Simulation summary

formula  space group  system  theory  remark  result  lab value
Al$_{2}$AgCuO$_{4}$  R$\bar{3}$m  1/1 SL  DFT-PBEsol  -  formation enthalpy -2.07 eV/atom  -
Mo$_{2}$TiSi$_{2}$C$_{5}$  R3m  neutral vacancy on the molybdenum sublattice (site 2 of 2), 40-atom simulation cell  r2SCAN+SOC  -  DOS near E$_{F}$ (about ±0.4 eV) 0.312 states/eV per atom  -
La$_{3}$Sr$_{2}$C$_{10}$  I4/mmm  -  DFT-r2SCAN  -  atomic volume 17.6 Å³/atom  -
FeCrB$_{3}$  Cmcm  -  DFT-r2SCAN  -  shear modulus 195 GPa; elastic modulus 463 GPa; ν 0.18; density 5.94 g/cc; modulus of hydrostatic compression 241 GPa; A^U 0.15  -
AlGa$_{2}$AsSe$_{3}$  Cm  -  r2SCAN+rVV10  -  hull distance 28 meV atom⁻¹; atomisation energy per atom 3.70 eV/atom; density 4.71 g/cc  -
V$_{2}$MgO$_{4}$  Imma  -  r2SCAN+D3(BJ)  -  DOS near E$_{F}$ (about ±0.4 eV) 0.340 states/eV per atom; spin polarisation in the vicinity of the Fermi level 99.99 %; largest single-site spin moment (m$_{max}$) 1.817 Bohr magnetons  V2MgO4 (tetragonally distorted spinel, I-4m2): ordered moment 0.47 μB (for V, neutron diffraction)
Cr7Ge  P4/mmm  -  DFT-r2SCAN  -  calculated energy gap 0.00 eV  -
Pt$_{2}$SbTe$_{3}$  P$\bar{3}$m1  -  r2SCAN+rVV10  -  interband imaginary permittivity ε″ at 3 eV 13; interband imaginary permittivity ε″ at 5 eV 6.1  -
gallium nitride covered by Al$_{0.6}$Sn$_{0.4}$O$_{1.03}$N$_{0.44}$  -  -  dielectric-dependent PBE0  a learned potential made the glass  calculated insulator band gap 3.134 eV  -
Ni2Se  Cmcm  +2% uniaxial strain along [001]  r2SCAN+rVV10  -  DOS near E$_{F}$ (about ±0.2 eV) 1.041 states/eV per atom; energy relative to the unstrained structure 1.775 meV atom⁻¹; longitudinal stress in uniaxial tension (+) or compression (−) 1.924 GPa  -
Nb$_{8}$Ba$_{5}$TlKO$_{26}$  P4/mmm  -  DFT-r2SCAN  -  atomic volume 15.6 Å³/atom  -
PdBaBr$_{5}$  C2/c  -  r2SCAN+rVV10  -  reflectivity for light of wavelength 450 nm 11 %; reflectivity for light of wavelength 550 nm 33 %; reflectivity for light of wavelength 633 nm 31 %; reflectivity for light of wavelength 650 nm 31 %  -
Ag$_{2}$SrBaTe$_{2}$F$_{2}$  P4mm  vacancy on the fluorine sublattice  r2SCAN with HSE06 band edges  -  number of singly occupied orbitals in the +1 charge state 0.00; number of singly occupied orbitals in the 0 charge state 1  -
Ba$_{3}$SeO$_{6}$  R$\bar{3}$  -  DFT-r2SCAN  -  shear modulus 25.4 GPa; elastic modulus 70.5 GPa; ν 0.39; density 6.15 g/cc; modulus of hydrostatic compression 106 GPa; A^U 4.1  -
OsPb$_{2}$O$_{6}$  P2$_{1}$/c  Mössbauer hyperfine parameters of 189Os  DFT-r2SCAN  -  Os isomer shift relative to a ¹⁸⁹Ir source -2.14 mm/s  -
InMnTiC  P6$_{3}$mc  -  SevenNet-0 (machine-learned potential)  without LO-TO splitting  highest Γ-point phonon frequency 509 cm-1  -
SrAgP  P63/mmc  Li on Sr's site, in the growth that favours it most  r2SCAN with HSE06 band edges  -  defect formation energy at mid-gap 0.18 eV  -
cubic Lu$_{2}$Ge$_{2}$O$_{7}$  -  -  DFT-r2SCAN  -  average frequency weighted by the Lu partial VDOS 125 cm-1; average frequency weighted by the Ge partial VDOS 288 cm-1; average frequency weighted by the O partial VDOS 487 cm-1  -
Mg$_{3}$Sr$_{2}$Si$_{4}$  C2/m  -  DFT-HSE06  -  calculated energy gap 0.00 eV  -
(10$\bar{1}$0) FeMnLa$_{3}$S$_{7}$ surface  P6$_{3}$  terminated by S over S and La, from the bulk band edges  DFT-r2SCAN  -  surface electron affinity (EA) 4.42 eV  -
WMgSiN$_{4}$  R3  spin polarization neglected  DFT-r2SCAN  -  formation enthalpy -0.93 eV/atom  -
Zn$_{3}$PtLa$_{2}$  Pmm2  -  DFT-r2SCAN  -  interband imaginary permittivity ε″ at 0.5 eV 134; interband imaginary permittivity ε″ at 0.75 eV 71; interband imaginary permittivity ε″ at 1 eV 49; interband imaginary permittivity ε″ at 1.25 eV 28; interband imaginary permittivity ε″ at 1.5 eV 18; interband imaginary permittivity ε″ at 2 eV 10  -
AlB2-type NbB2  P6/mmm  +2.4% biaxial strain in the (10-10) plane  PBEsol+DMFT  -  largest screened d-shell local moment in the paramagnetic phase 0.061 Bohr magnetons; max. d-shell μ$_{inst}$ 1.682 Bohr magnetons; quasiparticle mass renormalization 1.072  -
Ti2VO4  Fdd2  at 600 K  r2SCAN+U  -  cubic anharmonicity of the forces at classical thermal amplitudes as a percentage of the harmonic term 24; four-phonon percentage of the total scattering rate of heat-carrying phonons 6; percentage of lattice thermal conductivity from wave-like tunnelling 14  -
CuScY  P4/nmm  neutral vacancy on the copper sublattice, 24-atom simulation cell  HSE12s  -  DOS near E$_{F}$ (about ±0.4 eV) 0.893 states/eV per atom  -
Hf2CoIr  Fm-3m  -  DFT-r2SCAN  -  atomic volume 16.8 Å³/atom  -
GaZn$_{6}$Ir$_{2}$  C2/m  -  DFT-r2SCAN  -  interband imaginary permittivity ε″ at 3 eV 16; interband imaginary permittivity ε″ at 5 eV 11  -
K$_{2}$Se  Pnma  -  MS-B86bl  -  atomic volume 37.0 Å³/atom  K2Se (Fm-3m): volume 37.69 Å³/atom (diffraction)
Zr$_{7}$Hf$_{3}$  Immm  -  DFT-r2SCAN  -  interband imaginary permittivity ε″ at 3 eV 16; interband imaginary permittivity ε″ at 5 eV 7.6  -
Zn$_{5}$PtLa$_{6}$  Cmmm  -  DFT-r2SCAN  -  worst-axis ρ$_{0λ}$ 21.4 ×10⁻¹⁶ Ω m²  -
C13H16BNO2  C2/c  -  r2SCAN+rVV10  -  shear modulus 3.4 GPa; elastic modulus 8.9 GPa; ν 0.32; density 1.23 g/cc; modulus of hydrostatic compression 7.7 GPa; A^U 3.7  -
Bi2AsS2  C2/m  Cl on S's site, site 4i at 0.47 0 0.76  DD-RSH-CAM  -  (+/0) donor level above the valence band 0.55 eV; (+/0) donor level below the conduction band 0.00 eV  -